DFT results

PBE predicts that zinc-blende cadmium telluride (F4̄3m) (ε_[001] = +3%, uniaxial) has a hole conductivity effective mass (directional harmonic mean) of 0.126 m_e, a ΔE vs. the undeformed cell of 2.368 meV per atom and a uniaxial tensile stress (negative in compression) of 0.734 GPa. In experiments on unstrained CdTe (F-43m), the hole mass is 0.72 mₑ (of the heavy hole).
LDA+SOC gives Nowotny–Juza LiMgAs a hole conductivity effective mass (directional harmonic mean) of 0.272 m_e.
LDA gives YScIn₂N₄ (P4mm) (remark: doubtful) a hole conductivity effective mass (directional harmonic mean) of 0.730 m_e.
LDA predicts that zinc-blende ZnS (ε_[001] = +3%, uniaxial) has a hole conductivity effective mass (directional harmonic mean) of 0.354 m_e, a ΔE vs. the undeformed cell of 3.191 meV per atom and a uniaxial tensile stress (negative in compression) of 2.030 GPa. When unstrained ZnS (zincblende, F-43m) is measured, the hole mass is 0.59 m_e (300 K).
LDA predicts that ordered Cd₀.₅Zn₀.₅S (P4̄m2) (at p = 0.5 GPa) has a hole conductivity effective mass (directional harmonic mean) of 0.298 m_e.
LDA predicts that Li2NbBiO6 (R3) (+2% uniaxial strain along [0001]) has a hole conductivity effective mass (directional harmonic mean) of 1.871 m_e, a ΔE vs. the undeformed cell of 1.214 meV per atom and a uniaxial tensile stress (negative in compression) of 2.140 GPa.
TPSS predicts that calcium fluoride (Fm3̄m) (-0.5% (001) biaxial strain) (remark: doubtful) has a hole conductivity effective mass (directional harmonic mean) of 1.939 m_e.
WC predicts that ordered In₀.₇₅Ga₀.₂₅P (P4̄3m) has a hole conductivity effective mass (directional harmonic mean) of 0.162 m_e.
PBEsol predicts that BaO (Fm-3m) (on the lattice of SrO) has a hole conductivity effective mass (directional harmonic mean) of 0.739 m_e.
PBEsol gives BeCdSSe (P3m1) a hole conductivity effective mass (directional harmonic mean) of 0.350 m_e, a G_Hill of 25.29 GPa, a polycrystalline Young's modulus (Hill) of 66.86 GPa, a C11 of 83.53 GPa and a C12 of 43.36 GPa.
PBEsol predicts that ScGaN2 (R-3m) (at 16 GPa) has a hole conductivity effective mass (directional harmonic mean) of 0.658 m_e.
PBEsol predicts that ordered Mg₀.₅Zn₀.₅O (P4̄m2) (-0.8% (100) biaxial strain) has a hole conductivity effective mass (directional harmonic mean) of 0.817 m_e, a G_Hill of 41.07 GPa, a polycrystalline Young's modulus (Hill) of 112.0 GPa, a ΔE vs. the undeformed cell of 1.307 meV per atom and a mean in-plane normal stress in the tension-positive convention of -1.766 GPa.
LDA gives wurtzite BP (P63mc) (+1.6% biaxial strain in the (11-20) plane) a hole conductivity effective mass (directional harmonic mean) of 0.364 m_e.
PBE predicts that YGa₄N₅ (R3̄m) (remark: doubtful) has a hole conductivity effective mass (directional harmonic mean) of 0.973 m_e.
PBEsol predicts that ZnGeO₂ (Cmc2₁) has a hole conductivity effective mass (directional harmonic mean) of 0.668 m_e.
r²SCAN+rVV10 gives AgInTe2 (I-42d) a hole conductivity effective mass (directional harmonic mean) of 0.147 m_e.
PBEsol predicts that InAl₂N₃ (I4̄m2) (remark: doubtful) has a hole conductivity effective mass (directional harmonic mean) of 0.494 m_e.
LDA predicts that CsKH₂F₄ (I422) has a hole conductivity effective mass (directional harmonic mean) of 2.859 m_e.
PBEsol predicts that double perovskite cesium sodium yttrium chloride (remark: doubtful) has a hole conductivity effective mass (directional harmonic mean) of 1.734 m_e.
PBEsol predicts that ordered Mg₀.₅Zn₀.₅Te (P3m1) has a hole conductivity effective mass (directional harmonic mean) of 0.288 m_e, a G_Hill of 15.46 GPa, a polycrystalline Young's modulus (Hill) of 41.31 GPa, a C11 of 63.63 GPa and a C12 of 31.91 GPa.
LDA gives ordered In₀.₅Al₀.₅P (P4̄m2) (constrained to the GaAlP₂ lattice) a hole conductivity effective mass (directional harmonic mean) of 0.271 m_e.
PBE predicts that TaNbS5 (Pmm2) (remark: doubtful: it relaxed to a cell whose proportions differ from the given one's by over 8%) has a hole conductivity effective mass (directional harmonic mean) of 0.875 m_e.
PBEsol gives ordered In₀.₅Ga₀.₅N (P3m1) (-1.2% (0001) biaxial strain) a hole conductivity effective mass (directional harmonic mean) of 0.145 m_e, a G_Hill of 71.81 GPa, a polycrystalline Young's modulus (Hill) of 188.3 GPa, a C11 of 264.2 GPa and a C12 of 119.6 GPa.
PBE gives Ga3AlO6 (Cm) (-2.4% uniaxial strain along [010]) (remark: doubtful) a hole conductivity effective mass (directional harmonic mean) of 3.958 m_e.
r²SCAN+rVV10 gives ordered AlSe₀.₇₅S₀.₂₅ (Cm) a hole conductivity effective mass (directional harmonic mean) of 0.543 m_e.
PBE+D3(BJ) gives Mo2S3Se (P3m1) (-1% uniaxial strain along [0001]) a hole conductivity effective mass (directional harmonic mean) of 0.733 m_e, a ΔE vs. the undeformed cell of 0.520 meV per atom and a uniaxial tensile stress (negative in compression) of -0.709 GPa.
PBEsol predicts that SnSi5C6 (P3m1) has a hole conductivity effective mass (directional harmonic mean) of 0.598 m_e, a G_Hill of 156.9 GPa, a polycrystalline Young's modulus (Hill) of 373.9 GPa, a C11 of 428.3 GPa and a C12 of 106.1 GPa.
PBEsol predicts that InAl₂P₃ (I4̄m2) has a hole conductivity effective mass (directional harmonic mean) of 0.284 m_e.
PBEsol predicts that Sn3Ge3N8 (Pm) (+2.25% biaxial strain in the (001) plane, other dimensions held) (remark: doubtful) has a hole conductivity effective mass (directional harmonic mean) of 6.989 m_e.
PBEsol gives rock-salt MgS (Fm-3m) a hole conductivity effective mass (directional harmonic mean) of 0.483 m_e and a maximum zone-centre vibrational frequency of the computational cell of 306.7 cm-1.
PBEsol predicts that rhombohedral LaGaO3 (R-3c) (+0.75% biaxial strain in the (0001) plane) (remark: doubtful) has a hole conductivity effective mass (directional harmonic mean) of 1.284 m_e.
PBEsol predicts that Li₄NCl (R3̄m) (remark: doubtful) has a hole conductivity effective mass (directional harmonic mean) of 0.967 m_e.